Calculated properties

Crystal & Symmetry & experiment & Functional & Result \\
\hline
cubic UTlO3 & Pm-3m & - & harmonic phonons (r2SCAN, with PBEsol+U's Born charges) & DFT (r2SCAN) vibrational entropy at T = 298 K 160.0 J/(mol K); lattice specific heat at 298 K in the harmonic approximation (r2SCAN) 110.5 J/(mol K); r2SCAN frequency of the highest-lying Γ phonon before the LO-TO correction 396 cm⁻¹; wavenumber of the largest imaginary mode at the r²SCAN level (written as negative, 0 if absent) 0 cm⁻¹; lowest optical phonon frequency ω_opt(Γ) in r2SCAN (< 0 if imaginary) 62 cm⁻¹; average phonon frequency (r2SCAN) 220 cm⁻¹ \\
orthorhombic Cu3Sr2O5 & Cmmm & - & harmonic phonons (r2SCAN, with PBEsol+U's Born charges) & DFT (r2SCAN) vibrational entropy at T = 298 K 236 J/(mol K); lattice specific heat at 298 K in the harmonic approximation (r2SCAN) 210 J/(mol K); r2SCAN frequency of the highest-lying Γ phonon before the LO-TO correction 584 cm⁻¹; wavenumber of the largest imaginary mode at the r²SCAN level (written as negative, 0 if absent) 0 cm⁻¹; lowest optical phonon frequency ω_opt(Γ) in r2SCAN (< 0 if imaginary) 62 cm⁻¹; average phonon frequency (r2SCAN) 280 cm⁻¹ \\
Ni4AlSi3 & R3 & - & r2SCAN, harmonic & DFT (r2SCAN) vibrational entropy at T = 298 K 191.2 J/(mol K); r2SCAN frequency of the highest-lying Γ phonon before the LO-TO correction 408 cm⁻¹; wavenumber of the largest imaginary mode at the r²SCAN level (written as negative, 0 if absent) 0 cm⁻¹; lowest optical phonon frequency ω_opt(Γ) in r2SCAN (< 0 if imaginary) 147 cm⁻¹; average phonon frequency (r2SCAN) 250 cm⁻¹; E_ZPE (r2SCAN) 46.5 meV atom⁻¹ \\
cubic In7Cd & Fm-3m & - & r2SCAN, harmonic & DFT (r2SCAN) vibrational entropy at T = 298 K 471.2 J/(mol K); r2SCAN frequency of the highest-lying Γ phonon before the LO-TO correction 119 cm⁻¹; wavenumber of the largest imaginary mode at the r²SCAN level (written as negative, 0 if absent) 0 cm⁻¹; lowest optical phonon frequency ω_opt(Γ) in r2SCAN (< 0 if imaginary) 21 cm⁻¹; average phonon frequency (r2SCAN) 61 cm⁻¹; E_ZPE (r2SCAN) 11.3 meV atom⁻¹ \\
Sc3NiC4 & Immm & - & r2SCAN, harmonic & DFT (r2SCAN) vibrational entropy at T = 298 K 124.0 J/(mol K); r2SCAN frequency of the highest-lying Γ phonon before the LO-TO correction 1039 cm⁻¹; wavenumber of the largest imaginary mode at the r²SCAN level (written as negative, 0 if absent) 0 cm⁻¹; lowest optical phonon frequency ω_opt(Γ) in r2SCAN (< 0 if imaginary) 200 cm⁻¹; average phonon frequency (r2SCAN) 409 cm⁻¹; E_ZPE (r2SCAN) 76.0 meV atom⁻¹ \\
orthorhombic Hf7B4C4 & Immm & - & r2SCAN, harmonic & DFT (r2SCAN) vibrational entropy at T = 298 K 290 J/(mol K); r2SCAN frequency of the highest-lying Γ phonon before the LO-TO correction 724 cm⁻¹; wavenumber of the largest imaginary mode at the r²SCAN level (written as negative, 0 if absent) 0 cm⁻¹; lowest optical phonon frequency ω_opt(Γ) in r2SCAN (< 0 if imaginary) 63 cm⁻¹; average phonon frequency (r2SCAN) 376 cm⁻¹; E_ZPE (r2SCAN) 70.0 meV atom⁻¹ \\
Ti3MoGa2 & Cmmm & - & r2SCAN, harmonic & DFT (r2SCAN) vibrational entropy at T = 298 K 167.4 J/(mol K); r2SCAN frequency of the highest-lying Γ phonon before the LO-TO correction 318 cm⁻¹; wavenumber of the largest imaginary mode at the r²SCAN level (written as negative, 0 if absent) 0 cm⁻¹; lowest optical phonon frequency ω_opt(Γ) in r2SCAN (< 0 if imaginary) 104 cm⁻¹; average phonon frequency (r2SCAN) 205 cm⁻¹; E_ZPE (r2SCAN) 38.2 meV atom⁻¹ \\
defect chalcopyrite zinc indium telluride (ZnIn2Te4) & - & highest zone-centre phonon = 171 cm⁻¹ (far-infrared reflectivity) & r2SCAN, harmonic & DFT (r2SCAN) vibrational entropy at T = 298 K 314.3 J/(mol K); r2SCAN frequency of the highest-lying Γ phonon before the LO-TO correction 177 cm⁻¹; wavenumber of the largest imaginary mode at the r²SCAN level (written as negative, 0 if absent) 0 cm⁻¹; lowest optical phonon frequency ω_opt(Γ) in r2SCAN (< 0 if imaginary) 52 cm⁻¹; average phonon frequency (r2SCAN) 110 cm⁻¹; E_ZPE (r2SCAN) 20.4 meV atom⁻¹ \\
hexagonal GaNiCe & P-62m & - & r2SCAN, harmonic & DFT (r2SCAN) vibrational entropy at T = 298 K 114.0 J/(mol K); r2SCAN frequency of the highest-lying Γ phonon before the LO-TO correction 225 cm⁻¹; wavenumber of the largest imaginary mode at the r²SCAN level (written as negative, 0 if absent) 0 cm⁻¹; lowest optical phonon frequency ω_opt(Γ) in r2SCAN (< 0 if imaginary) 90 cm⁻¹; average phonon frequency (r2SCAN) 132 cm⁻¹; E_ZPE (r2SCAN) 24.6 meV atom⁻¹ \\
Tb2Co2GeC & Immm & - & r2SCAN, harmonic & DFT (r2SCAN) vibrational entropy at T = 298 K 195.6 J/(mol K); r2SCAN frequency of the highest-lying Γ phonon before the LO-TO correction 942 cm⁻¹; wavenumber of the largest imaginary mode at the r²SCAN level (written as negative, 0 if absent) 0 cm⁻¹; lowest optical phonon frequency ω_opt(Γ) in r2SCAN (< 0 if imaginary) 74 cm⁻¹; average phonon frequency (r2SCAN) 226 cm⁻¹; E_ZPE (r2SCAN) 42.0 meV atom⁻¹ \\
rhombohedral Zr5C4O & R-3m & - & r2SCAN, harmonic & DFT (r2SCAN) vibrational entropy at T = 298 K 191 J/(mol K); r2SCAN frequency of the highest-lying Γ phonon before the LO-TO correction 641 cm⁻¹; wavenumber of the largest imaginary mode at the r²SCAN level (written as negative, 0 if absent) 0 cm⁻¹; lowest optical phonon frequency ω_opt(Γ) in r2SCAN (< 0 if imaginary) 87 cm⁻¹; average phonon frequency (r2SCAN) 341 cm⁻¹; E_ZPE (r2SCAN) 63.4 meV atom⁻¹ \\
tetragonal Ni4TiP2 & P4_2/mnm & - & r2SCAN, harmonic & DFT (r2SCAN) vibrational entropy at T = 298 K 178.5 J/(mol K); r2SCAN frequency of the highest-lying Γ phonon before the LO-TO correction 431 cm⁻¹; wavenumber of the largest imaginary mode at the r²SCAN level (written as negative, 0 if absent) 0 cm⁻¹; lowest optical phonon frequency ω_opt(Γ) in r2SCAN (< 0 if imaginary) 115 cm⁻¹; average phonon frequency (r2SCAN) 239 cm⁻¹; E_ZPE (r2SCAN) 44.4 meV atom⁻¹ \\
cubic Zn2Ta3N & P4_132 & - & r2SCAN, harmonic & DFT (r2SCAN) vibrational entropy at T = 298 K 171.6 J/(mol K); r2SCAN frequency of the highest-lying Γ phonon before the LO-TO correction 646 cm⁻¹; wavenumber of the largest imaginary mode at the r²SCAN level (written as negative, 0 if absent) 0 cm⁻¹; lowest optical phonon frequency ω_opt(Γ) in r2SCAN (< 0 if imaginary) 100 cm⁻¹; average phonon frequency (r2SCAN) 231 cm⁻¹; E_ZPE (r2SCAN) 42.9 meV atom⁻¹ \\
CuGeAsSe & R3m & - & r2SCAN, harmonic & DFT (r2SCAN) vibrational entropy at T = 298 K 139.6 J/(mol K); r2SCAN frequency of the highest-lying Γ phonon before the LO-TO correction 287 cm⁻¹; wavenumber of the largest imaginary mode at the r²SCAN level (written as negative, 0 if absent) 0 cm⁻¹; lowest optical phonon frequency ω_opt(Γ) in r2SCAN (< 0 if imaginary) 56 cm⁻¹; average phonon frequency (r2SCAN) 163 cm⁻¹; E_ZPE (r2SCAN) 30.3 meV atom⁻¹ \\
orthorhombic Ni3Ge2 & Pnma & - & r2SCAN, harmonic & DFT (r2SCAN) vibrational entropy at T = 298 K 157.0 J/(mol K); r2SCAN frequency of the highest-lying Γ phonon before the LO-TO correction 344 cm⁻¹; wavenumber of the largest imaginary mode at the r²SCAN level (written as negative, 0 if absent) 0 cm⁻¹; lowest optical phonon frequency ω_opt(Γ) in r2SCAN (< 0 if imaginary) 61 cm⁻¹; average phonon frequency (r2SCAN) 181 cm⁻¹; E_ZPE (r2SCAN) 33.7 meV atom⁻¹ \\
monoclinic InZnAgTe3 & Cm & - & r2SCAN, harmonic & DFT (r2SCAN) vibrational entropy at T = 298 K 274.2 J/(mol K); r2SCAN frequency of the highest-lying Γ phonon before the LO-TO correction 184 cm⁻¹; wavenumber of the largest imaginary mode at the r²SCAN level (written as negative, 0 if absent) 0 cm⁻¹; lowest optical phonon frequency ω_opt(Γ) in r2SCAN (< 0 if imaginary) 32 cm⁻¹; average phonon frequency (r2SCAN) 108 cm⁻¹; E_ZPE (r2SCAN) 20.1 meV atom⁻¹ \\